Simulation summary

## Cs3SrTlSn3 (space group #12)
r²SCAN results
volume: 47.1 A^3/atom

## WSeTe (space group P63mc), sheet, 1 layer
HSE results
theoretical direct gap Eg,dir: 2.044 eV

## Au
GGA-PBE results
density of states N(E) averaged over approximately EF ± 0.2 eV: 0.282 states/eV per atom
Fermi velocity averaged over the Fermi surface: 13.46 10⁵ m/s
intraband plasma frequency ωp (isotropic average): 8.980 eV
ρ0λ averaged over transport directions: 8.347 10⁻¹⁶ Ω m²
measured: plasma energy = 9 eV (Drude, interband term separate)

## rocksalt CaS, +0.75% isotropic strain within the (001) plane
PBE0 results
theoretical direct gap Eg,dir: 5.231 eV
measured: unstrained CaS (Fm-3m): smallest direct gap = 5.34 eV

## Sr3O(O2)2 (space group C2/m)
r²SCAN results
remark: without LO-TO splitting
highest optical phonon frequency at Γ: 959 cm-1

## ZnTe, pressure: 1.5 GPa
PBE+U results
volume: 28.3 A^3/atom
measured: ZnTe (F-43m) at ambient pressure: volume = 28.22 Å³/atom (diffraction)

## V2ReIr (space group Fm-3m), no spin
r²SCAN results
ΔEf: -0.38 eV atom⁻¹

## rocksalt KBr
GGA-PBEsol results
GH: 8.15 GPa
Hill-averaged Young's modulus: 20.81 GPa
second-order elastic constant C11: 36.90 GPa
second-order elastic constant C12: 4.79 GPa
second-order elastic constant C44: 4.99 GPa
Voigt-Reuss-Hill Poisson ratio ν_VRH: 0.276
measured: shear modulus = 7.9 GPa (rock salt, single crystal, 300 K, Hill average of single-crystal constants, ultrasonic pulse), Young's modulus = 26.9 GPa (cubic, single crystal), C11 = 34.6 GPa (rock-salt, single crystal, 293 K), C12 = 5.8 GPa (adiabatic), C44 = 5.2 GPa (NaCl structure, single crystal, 77 K, adiabatic), Poisson's ratio = 0.283 (298.15 K)